Calculated properties

We ran r²SCAN+rVV10 on KSr2IO6 (No. 148) (remark: without LO-TO splitting) and found that its maximum zone-center phonon frequency (no LO-TO splitting) is 722 cm-1.

We ran GGA-PBEsol on Ni2SiS3 (Imm2) and found that its theoretical density is 4.26 g/cm³ and its DOS at the Fermi level is 0.68 per eV per atom.

When the (100) surface of NaBiS2 (No. 43) (9.9 Å slab) is calculated with HSE06@PBE, the computed smallest direct gap is 1.498 eV. When NaBiS2 (alloy, Fm-3m) is measured, the band gap is 1.4 eV (nanostructure, optical absorption).

We ran PW91 on Pt (at 3 GPa) and found that its electronic density of states near the Fermi level (within about 0.2 eV) is 1.783 states/eV per atom, its average band velocity magnitude at E_F is 4.326 10⁵ m/s, its free-carrier plasma energy averaged over all directions is 8.902 eV and its direction-averaged resistivity scaling figure of merit (ρ_0λ) is 3.478 10⁻¹⁶ Ω m². As measured, Pt (Fm-3m) at ambient pressure has a plasma energy of 5.15 eV (Drude fit by eye to infrared optical constants).

When zinc-blende SnGe (biaxially strained by +0.8% in the (001) plane) is calculated with r²SCAN+D3(BJ), the electronic density of states near the Fermi level (within about 0.2 eV) is 0.012 states/eV per atom, the strain energy per atom is 1.038 meV atom⁻¹ and the half-trace of the in-plane stress tensor (compression negative) is 0.753 GPa.

When CrV2O6 (No. 136) is calculated with r²SCAN+U, the largest atom-resolved magnetic moment is 2.30 Bohr magnetons, the magnetization is 0.53 T, the absolute spin polarisation at the Fermi level is 100 % and the energy of the lowest non-ferromagnetic order relative to the ferromagnetic state is 34 meV per magnetic atom.

When Ca2PbWO6 (C2/c) is calculated with r²SCAN+U, the theoretical density is 6.51 g/cm³ and the formation energy with respect to competing phases is 87 meV atom⁻¹.

When spinel MgRh2O4 (No. 227) is calculated with GGA-PBE, the theoretical density is 6.09 g/cm³, the formation energy with respect to competing phases is 23 meV atom⁻¹ and the cohesive energy per atom is 4.89 eV atom⁻¹.

We ran PBE+D3(BJ) on a two-dimensional structure of TaSSe (No. 160) (3 ML) and found that its cleavage energy is 0.59 J/m².

When ZnAlPS (No. 160) is calculated with r²SCAN, the total magnetic moment per atom is 0.00 μB per atom.

When the Si–NH–Si dimer with H3C on the left and CH3 on the right at +1% applied strain is calculated with r²SCAN ΔSCF with a full core hole, the Si 2p CLS (left atom) is 0.88 eV and the Si 2p chemical shift for the right-hand atom is 0.89 eV.

When Cr2SiO4 (No. 141) is calculated with r²SCAN+rVV10, the largest atom-resolved magnetic moment is 2.82 Bohr magnetons, the magnetization is 0.00 T and the energy of the lowest non-ferromagnetic order relative to the ferromagnetic state is -309 meV per magnetic atom.

We ran r²SCAN on Hg3HfTe2F6 (No. 164) and found that its high-frequency relative permittivity is 5.05.

When WMoS2Se2 (No. 6) (biaxially strained by +1% in the (001) plane) is calculated with r²SCAN+rVV10, the computed smallest direct gap is 1.172 eV. Experiment gives WMoS2Se2 (alloy, P63/mmc) an optical gap of 1.74 eV (nanostructure, UV-Vis absorbance).

When Pt2Ga3Al (Pn-3m) is calculated with r²SCAN+rVV10, the V/N is 17.2 A^3/atom.

When LiScAs (No. 62) is calculated with r²SCAN, the theoretical density is 4.07 g/cm³, the formation energy with respect to competing phases is 21 meV atom⁻¹, the cohesive energy per atom is 3.91 eV atom⁻¹ and the DOS at the Fermi level is 0.35 per eV per atom.

When RbH2IBr2 (Cm) is calculated with r²SCAN+rVV10, the total magnetic moment per atom is 0.00 μB per atom.

We ran r²SCAN on Rb2Li3GaO4 (Ibam) and found that its enthalpy of formation is -1.93 eV atom⁻¹.

We ran MACE-MPA-0 (machine-learned potential) on Ti2CAs (No. 166) and found that its Hill shear modulus is 80.53 GPa, its E_VRH is 207.9 GPa, its C11 is 289.3 GPa, its C12 is 114.0 GPa, its C13 is 116.7 GPa and its C33 is 226.0 GPa.

We ran PBEsol+DMFT at 600 K, paramagnetic on YCrSbO6 (No. 5) (double counting: following, kelvin: 600) and found that its paramagnetic DFT+DMFT gap is 0.3 eV, its largest long-lived local moment along one axis in paramagnetic DMFT is 2.0 Bohr magnetons and its largest unscreened (instantaneous) local moment along one axis within DMFT is 2.32 Bohr magnetons.

We ran GGA-PBEsol on ZrGa3 (No. 139) and found that its resistivity of a square wire of width 8 nm at room temperature is 29.6 micro-ohm cm.

We ran GGA-PBE on β-brass (CuZn) (biaxially strained by -1% in the (111) plane) and found that its V/N is 12.9 A^3/atom. As measured, unstrained CuZn (Pm-3m) has a volume of 12.77 Å³/atom (diffraction).

We ran HSE on scheelite SrWO4 and found that its total magnetic moment per atom is 0.00 μB per atom.

When AuCuSn2 (No. 164) is calculated with MACE-MPA-0 (machine-learned potential), the C44 is 25.45 GPa, the Poisson's ratio from the Hill-averaged bulk and shear moduli is 0.369, the longitudinal acoustic velocity (polycrystalline average) is 3.248 km s⁻¹, the S-wave velocity of the polycrystalline material is 1.478 km s⁻¹ and the Debye temperature from elastic wave velocities is 178.3 K.

We ran r²SCAN on MnPtIn (P63/mmc) and found that its largest atom-resolved magnetic moment is 4.17 Bohr magnetons, its magnetization is 0.94 T, its absolute spin polarisation at the Fermi level is 4 % and its energy of the lowest non-ferromagnetic order relative to the ferromagnetic state is 35 meV per magnetic atom.

When MgCN2 (No. 166) is calculated with PET-OMAD-S (machine-learned potential), the lowest ω_opt(Γ) (< 0 if imaginary) is 241.2 cm-1.

When the (11-22) surface of PbLaBiO6 (No. 149) is calculated with band alignment in G0W0 (on r²SCAN's bands), the E_vac − E_VBM at the G0W0 level is 7.81 eV and the E_vac − E_CBM (G0W0, most stable face) is 4.48 eV.

When Dy2Sc2S5 (No. 12) is calculated with r²SCAN, the V/N is 21.3 A^3/atom.

We ran GGA-PBEsol on BaZn (No. 221) and found that its electron-phonon coupling constant λ is 0.542 and its conduction-electron mean free path at room temperature is 5.504 nm.

We ran HSE06@PBE on the (001) surface of monoclinic AlNbO4 (6.2 Å slab) and found that its surface EA is 2.35 eV.

When hexagonal diamond Si (biaxially strained by +3% in the (0001) plane) is calculated with PW91, the strain energy per atom is 23.80 meV atom⁻¹ and the half-trace of the in-plane stress tensor (compression negative) is 5.770 GPa.

When half-Heusler ZrNiSn (No. 216) is calculated with GGA-PBE, the V/N is 19.4 A^3/atom. Measurements on ZrNiSn (F-43m) find a volume of 19.04 Å³/atom (diffraction).